Computed values

CdI2-type SnSe2; r²SCAN+D3(BJ); energy of formation -0.44 eV/atom; vs expt.: formation enthalpy = -124.7 kJ/mol (298 K)
C26H34N4O10 [No. 2]; r²SCAN+rVV10; energy of formation -0.39 eV/atom
Al3 As5 B2 [No. 160]; DFT (PBEsol); energy of formation -0.07 eV/atom
Ag4 S3 [No. 141]; DFT-LDA (remark: doubtful: it includes the strain energy of another functional's geometry); energy of formation 0.06 eV/atom
Mg1 O6 Sb2 [No. 136]; r2SCAN meta-GGA; energy of formation -1.95 eV/atom; vs expt.: formation enthalpy = -1.996 eV per atom (at 298 K, from the Gibbs energy and entropy)
Mg3Hg2ZnTe6 [Cm]; DFT-LDA (remark: doubtful: it includes the strain energy of another functional's geometry); energy of formation -0.48 eV/atom
Be1 P1 Rb1 [No. 187]; DFT (PBEsol); energy of formation -0.38 eV/atom
Ba2Mg3H10 [C2/m]; r2SCAN meta-GGA; energy of formation -0.47 eV/atom
H2 Ta1 [No. 225]; r²SCAN+SOC; energy of formation -0.11 eV/atom
MgTi3Pd12 [P4/mmm]; r2SCAN meta-GGA; energy of formation -0.63 eV/atom
Yb3Cu6Sn5 [Immm]; r2SCAN meta-GGA; energy of formation -0.37 eV/atom
Na2ZnSnSe4 [I-42m], I-42m order with 33% unlike pairs; r2SCAN meta-GGA; energy of formation -0.82 eV/atom
Al3 Co3 Mn1 [No. 166]; r2SCAN meta-GGA; energy of formation -0.28 eV/atom
Ir1 V1 Zr1 [No. 74]; HSE06 hybrid DFT (remark: doubtful: it includes the strain energy of another functional's geometry); energy of formation -0.81 eV/atom
Al1 Cu3 O6 Sc2 [No. 12]; r2SCAN meta-GGA; energy of formation -2.49 eV/atom
Hf2 S4 Se2 Sn1 [No. 8]; DFT-LDA; energy of formation -1.14 eV/atom
Cs2 F12 Ga3 Na1 [No. 166]; r2SCAN meta-GGA; energy of formation -3.03 eV/atom
MgSn2ZnTe4 [Pmm2]; r2SCAN meta-GGA; energy of formation -0.35 eV/atom
C1 N2 Nb3 [No. 38]; vdW-DF2; energy of formation -0.87 eV/atom
Mg1 Mn1 O4 Si1 [No. 74]; r2SCAN meta-GGA; energy of formation -2.53 eV/atom
C14 HfAl2 [P63/mmc]; LAK; energy of formation -0.53 eV/atom
Au3 Ba4 Ge20 [No. 223]; vdW-DF-cx; energy of formation -0.37 eV/atom
Cu1 F6 K1 Rh1 [No. 74]; r²SCAN+U; energy of formation -2.14 eV/atom
Y2PTe [R-3m]; DFT-LDA; energy of formation -1.71 eV/atom
Ge1 Ni1 O3 [No. 15]; r²SCAN+U; energy of formation -1.66 eV/atom
H4 In3 Se4 Tl1 [No. 1]; vdW-DF-cx (remark: doubtful: it includes the strain energy of another functional's geometry); energy of formation -0.24 eV/atom
C1 Sc3 Si1 [No. 221]; r2SCAN meta-GGA; energy of formation -0.78 eV/atom
O4 Sc2 Sr1 [No. 11]; SevenNet-0 (machine-learned potential); energy of formation -3.38 eV/atom
S2 Se4 Sn1 Zn5 [No. 12]; r2SCAN meta-GGA; energy of formation -0.55 eV/atom
O2 S4 Si4 Zr5 [No. 107]; r2SCAN meta-GGA; energy of formation -1.75 eV/atom
Bi1 H1 In1 Rb1 [No. 156]; RPA@r²SCAN; energy of formation -0.28 eV/atom
Ba2LaF8 [I4/mmm]; r2SCAN meta-GGA; energy of formation -3.88 eV/atom